First-principles data

With a learned potential, harmonic, at constant volume, on a structure that the potential relaxed and DFT didn't, we obtain for BaSrSnO4 (space group C2/m) a harmonic heat capacity at 298 K by a learned potential of 145.6 J/(mol K).
Calculations on hexagonal HfIrSi (space group P-62m, hexagonal) with a learned potential, harmonic, on a structure that the potential relaxed and DFT didn't yield a ratio of the lowest phonon gap's upper edge to its lower (1 if there is no gap) by a learned potential of 1.04, a zero-point energy by a learned potential of 38.0 meV per atom and a vibrational entropy at 298 K by a learned potential of 93.9 J/(mol K).
With r2SCAN, harmonic, we obtain for orthorhombic RbKPdP2 (space group Cmcm, orthorhombic) (element: Rb) a ratio of the lowest phonon gap's upper edge to its lower (1 if there is no gap) by r2SCAN of 1.22, a zero-point energy by r2SCAN of 29.1 meV per atom, a vibrational entropy at 298 K by r2SCAN of 195.5 J/(mol K), a mean frequency of Rb's vibrations by r2SCAN of 62 cm⁻¹, a mean force constant of Rb by r2SCAN of 21 N/m and a root-mean-square displacement of Rb along one axis at 0 K by r2SCAN of 0.0597 Å.
Calculations on tetragonal BaIn2Te4 (space group I422, tetragonal) (element: Ba) with PET-OMAD, harmonic (on a structure that the potential relaxed and DFT didn't) yield a ratio of the lowest phonon gap's upper edge to its lower (1 if there is no gap) by a learned potential of 1, a zero-point energy by a learned potential of 17.0 meV per atom, a vibrational entropy at 298 K by a learned potential of 350.7 J/(mol K), a harmonic heat capacity at 298 K by a learned potential of 170.8 J/(mol K), a mean frequency of Ba's vibrations by a learned potential of 69 cm⁻¹ and a root-mean-square displacement of Ba along one axis at 298 K by a learned potential of 0.138 Å.
Calculations on trigonal Al6P5N (space group P31m, trigonal) with PBEsol yield a mean electronic relative permittivity of 8.447, a mean linear thermal expansion coefficient at 300 K of 2.889 10⁻⁶/K, a mean Grüneisen parameter at 300 K of 0.472, a heat capacity at constant pressure at 300 K of 240.1 J/(mol K), an entropy at 298.15 K of 237.8 J/(mol K) and a long-wavelength refractive index (mean over directions) of 2.906.
Calculations on BaAu4As12 (space group Im-3) with a learned potential, quasi-harmonic to first order, at constant pressure, on a structure that the potential relaxed and DFT didn't yield a heat capacity at constant pressure at 300 K by a learned potential of 413 J/(mol K).
With PET-OMAD-S (machine-learned potential), we obtain for CaMg2Bi2 (space group P-3m1) an entropy at 298.15 K of 202.45 J/(mol K).
With PET-OMAD-S (machine-learned potential), we obtain for niobium iron antimonide half-Heusler (NbFeSb) a mean linear thermal expansion coefficient at 300 K of 8.892 10⁻⁶/K, a mean Grüneisen parameter at 300 K of 1.890, a heat capacity at constant pressure at 300 K of 70.11 J/(mol K) and an entropy at 298.15 K of 87.33 J/(mol K). As measured, it has a linear thermal expansion coefficient of 8 10⁻⁶/K (powder, 300 to 1073 K, high-temperature XRD in He).
With PBEsol, quasi-harmonic to first order, at constant pressure, with the electrons' part, if any, we obtain for tetragonal NaDyPb2 (space group P4/mmm, tetragonal) a heat capacity at constant pressure at 300 K by PBEsol of 103.6 J/(mol K).
Calculations on orthorhombic zirconium monogermanide (ZrGe) (space group Cmcm, orthorhombic) (element: Ge) with PBEsol, harmonic, at constant volume yield a harmonic heat capacity at 298 K by PBEsol of 46.8 J/(mol K).
Calculations on LaRe4Ge2 (space group I41/amd) (element: Ge) with r2SCAN, harmonic yield a ratio of the lowest phonon gap's upper edge to its lower (1 if there is no gap) by r2SCAN of 1, a zero-point energy by r2SCAN of 29.8 meV per atom, a vibrational entropy at 298 K by r2SCAN of 236.6 J/(mol K), a mean frequency of Ge's vibrations by r2SCAN of 192 cm⁻¹, a mean force constant of Ge by r2SCAN of 166 N/m and a root-mean-square displacement of Ge along one axis at 0 K by r2SCAN of 0.0363 Å.
With a learned potential, harmonic, at constant volume, on a structure that the potential relaxed and DFT didn't, we obtain for TiCoSb (space group F-43m) (element: Sb, at: X) a harmonic heat capacity at 298 K by a learned potential of 68.1 J/(mol K).
With PET-MAD, harmonic (on a structure that the potential relaxed and DFT didn't), we obtain for monoclinic Ga5Te6Cl3 (space group Pm, monoclinic) a ratio of the lowest phonon gap's upper edge to its lower (1 if there is no gap) by a learned potential of 1.18, a zero-point energy by a learned potential of 25.3 meV per atom, a vibrational entropy at 298 K by a learned potential of 585 J/(mol K) and a harmonic heat capacity at 298 K by a learned potential of 333 J/(mol K).
Calculations on NdEuAlO4 (space group I4mm) with a learned potential, quasi-harmonic to first order, at constant pressure, on a structure that the potential relaxed and DFT didn't yield a heat capacity at constant pressure at 300 K by a learned potential of 140.0 J/(mol K).
With a learned potential, quasi-harmonic to first order, at constant pressure, on a structure that the potential relaxed and DFT didn't, we obtain for orthorhombic Pt2AlTaO8 (space group Cmm2, orthorhombic) a heat capacity at constant pressure at 300 K by a learned potential of 208 J/(mol K).
Calculations on zinc-blende indium monoarsenide (InAs) with PBEsol yield a mean linear thermal expansion coefficient at 300 K of 5.011 10⁻⁶/K, a mean Grüneisen parameter at 300 K of 0.597, a heat capacity at constant pressure at 300 K of 47.70 J/(mol K) and an entropy at 298.15 K of 78.30 J/(mol K). In experiments on InAs (F-43m), the linear thermal expansion coefficient is 4.52 10⁻⁶/K (zincblende, 300 K), the Grüneisen parameter is 0.57 (high-temperature value, thermal expansion), the heat capacity is 47.8 J/(mol K) (300 K) and the standard entropy is 75.7 J/(mol K) (single crystal, 298 K).
Calculations on tetragonal SrPtAs (space group I4_1md, tetragonal) with PBEsol with the coupling to phonons yield a Sommerfeld coefficient γ of 3.84 mJ/(mol K²). Experimentally, SrPtAs (P63/mmc) has a Sommerfeld coefficient of 7.32 mJ/(mol K²).
Calculations on AlB2-type scandium diboride (ScB2) with PBEsol yield an entropy at 298.15 K of 33.36 J/(mol K).
With PET-OMAD-S (machine-learned potential), we obtain for Au2Bi (space group Fd-3m) a lowest optical phonon at the zone centre (negative if imaginary) of 13.10 cm⁻¹, a mean linear thermal expansion coefficient at 300 K of 19.26 10⁻⁶/K, a mean Grüneisen parameter at 300 K of 3.529, a heat capacity at constant pressure at 300 K of 78.42 J/(mol K) and an entropy at 298.15 K of 168.03 J/(mol K).
Calculations on tetragonal Li5Mn2O2F5 (space group I4/mmm, tetragonal) with harmonic phonons (r2SCAN+U, with PBEsol+U's Born charges) yield a ratio of the lowest phonon gap's upper edge to its lower (1 if there is no gap) by r2SCAN+U of 1, a zero-point energy by r2SCAN+U of 53.7 meV per atom, a vibrational entropy at 298 K by r2SCAN+U of 304 J/(mol K) and a harmonic heat capacity at 298 K by r2SCAN+U of 293 J/(mol K).
Calculations on monoclinic Ho2CrO6 (space group C2/c, monoclinic) with r2SCAN, quasi-harmonic to first order, at constant pressure, with the electrons' part, if any yield a heat capacity at constant pressure at 300 K by r2SCAN of 174.6 J/(mol K).
With PET-OMAD-S (machine-learned potential), we obtain for PbF2 (space group Fm-3m) (at 10 GPa) a lowest optical phonon at the zone centre (negative if imaginary) of 171.4 cm⁻¹, a mean linear thermal expansion coefficient at 300 K of 10.63 10⁻⁶/K, a mean Grüneisen parameter at 300 K of 1.526, a heat capacity at constant pressure at 300 K of 70.17 J/(mol K) and an entropy at 298.15 K of 98.10 J/(mol K). In the lab, PbF2 (cubic, Fm-3m) at ambient pressure shows a linear thermal expansion coefficient of 29 10⁻⁶/K (single crystal) and a heat capacity of 73.8 J/(mol K) (282 K). In the lab, PbF2 (fluorite, Fm-3m) at ambient pressure shows a Grüneisen parameter of 2.08 (thermal expansion data). In the lab, PbF2 (β, Fm-3m) at ambient pressure shows a standard entropy of 27.35 cal/(mol K) (298 K).
Calculations on cubic Li2AuGe (space group F-43m, cubic) with PBEsol yield a lowest optical phonon at the zone centre (negative if imaginary) of 128.3 cm⁻¹, a mean linear thermal expansion coefficient at 300 K of 21.65 10⁻⁶/K, a mean Grüneisen parameter at 300 K of 1.820, a heat capacity at constant pressure at 300 K of 92.92 J/(mol K) and an entropy at 298.15 K of 125.00 J/(mol K).
Calculations on orthorhombic caesium tetrachloroaluminate (CsAlCl4) (space group Pnma, orthorhombic) (temperature: 300) with PET-MAD, anharmonic (SCPH), at 300 K (on a structure that the potential relaxed and DFT didn't) yield a volume at 300 K by SCPH in a learned potential of 34.32 Å³ per atom and a vibrational entropy at 300 K by SCPH in a learned potential of 251.4 J/(mol K). Experimentally, it has a volume of 32.35 Å³/atom (diffraction).